MgTiPd2Al2 (P-3m1) | r2SCAN | cell volume per atom: 15.9 Å3/atom
monoclinic TaPt7 (C2/m, monoclinic) | SevenNet-l3i5 (machine-learned potential) | cell volume per atom: 15.9 Å3/atom
tetragonal Hf4CoGa (P4/mcc, tetragonal) | SevenNet-0 (machine-learned potential) | cell volume per atom: 19.0 Å3/atom
lacunar spinel GaMo4S8 (F-43m, cubic) | r²SCANh | cell volume per atom: 17.9 Å3/atom [experiment: volume 17.77 Å³/atom (diffraction)]
orthorhombic Cs2Cu2NbTe4 (C222, orthorhombic) | r²SCAN+rVV10 | cell volume per atom: 32.1 Å3/atom
orthorhombic BaAg2Sb4 (Fddd, orthorhombic) | HSE06 (remark: doubtful: it relaxed to a cell whose proportions differ from the given one's by over 8%) | cell volume per atom: 32.5 Å3/atom
In4PAsSb2 (C2) | PET-OMAD-S (machine-learned potential) | cell volume per atom: 30.4 Å3/atom
monoclinic Ba16Rh3Au5 (Cm, monoclinic) | r2SCAN | cell volume per atom: 46.9 Å3/atom
Ag3Cd2PO6 (C2/m) | HSE06 | cell volume per atom: 13.4 Å3/atom
TaMo5 (P2/m), +2% uniaxial strain along [100] | r2SCAN | cell volume per atom: 16.1 Å3/atom
hexagonal HfTiAl (P63/mmc, hexagonal) | r2SCAN | cell volume per atom: 18.2 Å3/atom
tetragonal LiSrSb (P4/nmm, tetragonal) | r2SCAN | cell volume per atom: 27.9 Å3/atom [experiment: LiSrSb (Pnma): volume 27.29 Å³/atom (diffraction)]
rhombohedral MgCdSTe (R3m, rhombohedral), +1% biaxial strain parallel to (0001) | PET-OMAD-S (machine-learned potential) | cell volume per atom: 28.6 Å3/atom
tetragonal HgZnBr4 (I41/a, tetragonal) | r²SCAN+rVV10 | cell volume per atom: 30.4 Å3/atom
orthorhombic La2InN (Cmcm, orthorhombic) | r2SCAN | cell volume per atom: 24.4 Å3/atom
monoclinic Co2Ag2Ir3 (Cm, monoclinic), -0.8% biaxial strain parallel to (001) | r2SCAN (remark: doubtful) | cell volume per atom: 14.4 Å3/atom
cubic B4As3P (P-43m, cubic) | GFN1-xTB (tight binding) | cell volume per atom: 12.8 Å3/atom
trigonal Ti3Mo3CN5 (P3m1, trigonal) | PET-OMat-S (machine-learned potential) | cell volume per atom: 10.0 Å3/atom
cubic Na2PdH6 (Fm-3m, cubic), [001] axis strained uniaxially by +1% | r²SCAN+D3(BJ) | cell volume per atom: 10.3 Å3/atom
monoclinic Au2In2S3Te (C2, monoclinic) | HSE06 | cell volume per atom: 27.0 Å3/atom
trigonal Ba6RhPdIn (P312, trigonal) | r2SCAN | cell volume per atom: 48.4 Å3/atom
RbNaCdTeSe (Ama2) | PBEsol | cell volume per atom: 32.2 Å3/atom
ScHfNi2Al4 (Amm2) | r2SCAN | cell volume per atom: 15.5 Å3/atom
tetragonal ZrS (P4/nmm, tetragonal) | optB88-vdW | cell volume per atom: 18.2 Å3/atom [experiment: volume 19.88 Å³/atom (diffraction)]
tetragonal FeIr8 (I4/mmm, tetragonal) | r2SCAN | cell volume per atom: 14.0 Å3/atom
orthorhombic EuPaIr2 (Pmmn, orthorhombic) | r2SCAN | cell volume per atom: 23.6 Å3/atom
beta-Cr2N (P-31m, trigonal), [1-100] axis strained uniaxially by +1% | PBEsol | cell volume per atom: 9.4 Å3/atom [experiment: unstrained Cr2N (P-31m): volume 9.97 Å³/atom (diffraction)]
rhombohedral LaCuTe2 (R-3m, rhombohedral) | r2SCAN | cell volume per atom: 41.0 Å3/atom
tetragonal RhPt8 (I4/mmm, tetragonal) | MACE-MPA-0 (machine-learned potential) | cell volume per atom: 15.5 Å3/atom
rock-salt BaTe | PBEsol0 | cell volume per atom: 41.9 Å3/atom [experiment: volume 42.62 Å³/atom (diffraction)]
monoclinic C4H8N2S2 (C2/c, monoclinic), P = 4 GPa | HSE06+D3 | cell volume per atom: 8.0 Å3/atom [experiment: C4H8N2S2 (C2/c) at ambient pressure: volume 9.57 Å³/atom (273 K, diffraction)]
cubic Mg2HgSn (Fm-3m, cubic) | BLYP | cell volume per atom: 23.8 Å3/atom